compound & space group & case & functional & remark & result & measured \\
\hline
trigonal BaMn$_2$F$_6$ & P-31m, no. 162 & - & r2SCAN+U & - & cell volume per atom 17 Å^3/atom & - \\
orthorhombic La$_2$LuNi$_2$ & Cmmm, no. 65 & - & PBEsol+DMFT & - & computed VBM–CBM gap 0.0 eV & - \\
tetragonal KNa$_4$CuO$_2$S & P4/mmm, no. 123 & - & r²SCAN & - & magnitude of the S quadrupole coupling constant 6.66 MHz; highest-frequency S NQR line 3.33 MHz & - \\
tetragonal ordered ZnGe$_{0.5}$Si$_{0.5}$P$_2$ & I-4, no. 82 & - & r2SCAN+SOC & - & n$_i$ at 900 K 1.5e+16 cm^-3 & - \\
monoclinic Ca$_2$PtGaO$_6$ & P2$_1$/c, no. 14 & at 300 K & r²SCAN & - & cutoff frequency for 50% of the phonon heat transport in 100 nm grains 88 cm^-1; cutoff frequency for 90% of the phonon heat transport in 100 nm grains 203 cm^-1 & - \\
AlN & F-43m & C on N's site & HSE06 & - & (+1/0) thermodynamic transition level above the valence band edge 0.89 eV; (+1/0) thermodynamic transition level below the conduction band edge 3.67 eV; (0/-1) thermodynamic transition level above the valence band edge 1.87 eV; (0/-1) thermodynamic transition level below the conduction band edge 2.69 eV & - \\
MnCu3 & I4/mmm & (101) surface, ending in half a plane of Cu over Mn & r²SCAN & - & WF 4.1 eV & - \\
ye'elimite (tetracalcium trialuminate sulfate) & I-43m, no. 217 & - & r²SCAN & - & electric field gradient (EFG) V$_{zz}$ at calcium nuclei 3.70 ×10²¹ V/m²; quadrupole asymmetry parameter for calcium 0.00; magnitude of the Ca quadrupole coupling constant 3.65 MHz; highest-frequency Ca NQR line 0.782 MHz; electric field gradient (EFG) V$_{zz}$ at aluminum nuclei 1.61 ×10²¹ V/m²; quadrupole asymmetry parameter for aluminum 0.00 & - \\
BaAu2In & R-3m & - & HSE06 & - & softest optical mode frequency at q = 0 (negative if unstable) 48.26 cm^-1 & - \\
amorphous Y0.8Sr0.2O1.02N0.25 on GaN & - & - & r²SCAN & a learned potential made the glass & gate dielectric density 4.740 g cm⁻³; optical permittivity of the dielectric 4.148 & - \\
Sr2Co(PO4)2 & P21/c & - & HSE06 & - & largest unsigned sphere-projected magnetic moment among cobalt sites 2.63 μB & - \\
monoclinic barium tellurite & P2$_1$/c, no. 14 & - & r²SCAN & - & maximum polar LO phonon wavenumber 789 cm^-1 & - \\
trigonal Cd$_2$PbSe$_2$Te & P3m1, no. 156 & - & GGA-PBEsol & - & formation enthalpy -0.4 eV/atom & - \\
YBO3 & Cmcm & - & r²SCAN & - & mass-specific heat capacity at 300 K 0.537 J g⁻¹ K⁻¹ & - \\
tetragonal Ti$_2$RuPdSb$_2$ & I-42d, no. 122 & - & r²SCAN & - & electron–LO-phonon coupling constant α$_e$ 0.427; electron polaron binding energy 14 meV; polaron-renormalized electron effective mass 1.5 m0; hole–LO-phonon Fröhlich coupling α$_h$ 0.375; binding energy of the hole polaron 12 meV; polaronic hole mass 1.1 m0 & - \\
tetragonal SrZnF$_4$ & I4$_1$/a, no. 88 & $\mathrm{S_{F}}$ defect & HSE06 & further charges may be stable & (+3/+1) thermodynamic transition level above the valence band edge 2.91 eV; (+3/+1) thermodynamic transition level below the conduction band edge 4.69 eV; (+1/0) thermodynamic transition level above the valence band edge 3.43 eV; (+1/0) thermodynamic transition level below the conduction band edge 4.17 eV; (0/-1) thermodynamic transition level above the valence band edge 3.76 eV; (0/-1) thermodynamic transition level below the conduction band edge 3.84 eV & - \\
trigonal ordered Ba$_{1.5}$Ca$_{0.5}$SnO$_4$ & P-3m1, no. 164 & - & HSE06 & - & ρ 5.450 g cm⁻³; nearest-neighbor distance averaged over all atoms 2.095 angstrom; unit cell dimension a 6.125 angstrom; cell length c 7.667 angstrom; average of the 4 shortest interatomic distances from the Sn site 1.940 angstrom & - \\
triclinic ZnPt$_7$(SO$_4$)$_8$ & P-1, no. 2 & - & HSE06 & - & computed VBM–CBM gap 3.8 eV & - \\
orthorhombic BaCu$_3$O$_4$ & Cmmm, no. 65 & -2.25% uniaxial strain along [100] & r²SCAN & - & unit cell dimension a 5.393 angstrom & BaCu3O4 (Cmmm): a = 5.54, b = 10.97, c = 3.94 Å (diffraction, on the paper's own axes) \\
orthorhombic V$_5$Fe$_6$Zn & Immm, no. 71 & - & r²SCAN & - & DOS at E$_F$ 0.88 per eV per atom & - \\
monoclinic Rh$_2$IrAl$_8$ & Cm, no. 8 & - & r²SCAN & - & electron occupation of the 4d subshell per rhodium atom 8.5; mean energy of the filled rhodium 4d states measured from the Fermi level -3.37 eV; electron occupation of the 5d subshell per iridium atom 8.2; mean energy of the filled iridium 5d states measured from the Fermi level -3.59 eV; electron occupation of the 3p subshell per aluminum atom 2.1; mean energy of the filled aluminum 3p states measured from the Fermi level -4.27 eV & - \\
CsLiAc2S4 & Cmcm & - & HSE06 & - & computed min. direct gap 3.10 eV; computed band gap with SOC 3.06 eV; computed spin-orbit-corrected direct band-gap energy 3.10 eV & - \\
monoclinic BaAs$_2$ & Pc, no. 7 & - & r2SCAN+rVV10 and r2SCAN & signs depend on the cell's orientation & piezoelectric strain coefficient d$_{11}$ 0.3 pC/N; piezoelectric strain coefficient d$_{12}$ -0.7 pC/N; piezoelectric strain coefficient d$_{13}$ -0.3 pC/N; piezoelectric strain coefficient d$_{15}$ -5.7 pC/N; piezoelectric strain coefficient d$_{24}$ 2.5 pC/N; piezoelectric strain coefficient d$_{26}$ -5.0 pC/N & - \\
Cu2ZnSnS4 & Pmn21 & - & r²SCAN & - & cell volume per atom 20 Å^3/atom & Cu2ZnSnS4 (I-4): volume 20.02 Å³/atom (293 K, diffraction) \\